Simulation summary

V6O11 (Cmcm, no. 63) by r2SCAN+U → V 3d contribution to N(EF) in states per eV per V atom 0.065, O 2p contribution to N(EF) in states per eV per O atom 0.009
AuCaSb (P6_3mc, no. 186) by r2SCAN + spin-orbit coupling (remark: The undoped crystal's own electrons and holes change the coefficient by 10 μV/K or more up to 10²⁰ per cm³ at 300 K, up to 10²⁰ at 600 K and up to 10²⁰ at 900 K, and the second set's often at heavier doping and lower temperature too. Those values, of which some even have their sign reversed, hang on the overlap, and on giving electrons and holes the same relaxation time. r2SCAN can close a real gap) → intrinsic a-axis thermopower at room temperature 11 uV/K, intrinsic a-axis thermopower at 600 K -16 uV/K, intrinsic a-axis thermopower at 900 K -25 uV/K, Seebeck tensor component Scc at room temperature without doping 24 uV/K
(10-10)-oriented NiTaSi surface (P-62m, no. 189), 15.9 Å thin film by PBEsol → vacuum work function 4.02 eV
AuTa3C2Sb (P2_1/m, no. 11) by PBEsol → bulk elastic modulus 184 GPa
Na2BiPaO6 (R3) by r²SCAN → CBM effective mass 1.20 m0
CoPS (cobalt phosphosulphide) (Pbca, no. 61) by r²SCAN → volume per atom 13.3 A^3/atom
Pb5SnO8 (P2/m) by r2SCAN+rVV10 → formation energy per atom -1.35 eV atom⁻¹
Pt4SnS10 (C2/m, no. 12), at a pressure of 6 GPa by PET-OMAD-S+D3(BJ) (machine-learned potential) → volume per atom 15.9 A^3/atom
In2NiBa (Cmcm, no. 63) by r²SCAN → Vzz(Ba) 10.9 ×10²¹ V/m², electric field gradient asymmetry η at the barium nucleus 0.56, absolute value of the nuclear quadrupole coupling constant of barium 61.9 MHz, frequency of the uppermost Ba NQR line 32.6 MHz, Vzz(Ni) -1.89 ×10²¹ V/m², electric field gradient asymmetry η at the nickel nucleus 0.80
NbTi4N4 (I4/m, no. 87) by r2SCAN, from the optical spectrum → Drude plasma energy ħω_p 3.74 eV
SnBa (Cmcm, no. 63) by r²SCAN → ρ_calc 5.328 g/cc, ⟨dNN⟩ 3.319 Å, unit-cell parameter a 5.366 Å, unit cell dimension b 12.63 Å, unit-cell parameter c 4.709 Å, shortest interatomic distance involving Sn 2.984 Å [experimental value: a = 5.31, b = 12.485, c = 4.65 Å (on the paper's own axes)]
Y6CN2S3 (C2/m, no. 12) by r²SCAN → elastic stiffness C46 16.8 GPa
Ga2Pd4Ca3 (C2/m, no. 12) by r²SCAN → real dielectric function ε1(633 nm) -6.6, imaginary relative permittivity (2nk) at 633 nm 7.4
Ti4V3Fe5 (Amm2) by r²SCAN → μ0M 0.33 T, P(EF) 23 %
NiMnSnSe3 (P21/m) by HSE06 → calculated Eg (direct) 0.57 eV
Au6LaCa2 (P6/mmm, no. 191) by r²SCAN → formation energy per atom -0.79 eV atom⁻¹
Pb2GeBr6 (P-31m, no. 162), two-dimensional structure, 2 layers thick by HSE03 → CBM effective mass 0.32 m0
AgCu6 (Immm, no. 71) by r²SCAN → real dielectric function ε1(633 nm) -11, imaginary relative permittivity (2nk) at 633 nm 7.7
Y3ReO8 (P21/c) by r2SCAN shifted to the HSE06 gap → RI at 589 nm (5° from the c axis) 2.42, refractive index at 589 nm nearly parallel to a* 2.46, refractive index along the b axis at 589 nm 2.47
osbornite (titanium(III) nitride) by r²SCAN → volume per atom 9.5 A^3/atom [experimental value: volume 9.49 Å³/atom (diffraction)]
AlRe2 (I4/mmm, no. 139) by r²SCAN → imaginary part of the interband dielectric function at 3 eV 30, imaginary part of the interband dielectric function at 5 eV 15
Nb3VS8 (R-3m) by r2SCAN+rVV10 → absolute value of the nuclear quadrupole coupling constant of vanadium 2.93 MHz, frequency of the uppermost V NQR line 0.610 MHz
orthorhombic disilicon dinitride oxide, F_{i} diffusion, singly negative by HSE06 (remark: this method missed its lab check) → migration energy along the [0 0 1] direction 0.95 eV
SrCaSn2 (P4/mmm) by r²SCAN → product of resistivity and electron mean free path along the least favourable axis 55.2 ×10⁻¹⁶ Ω m²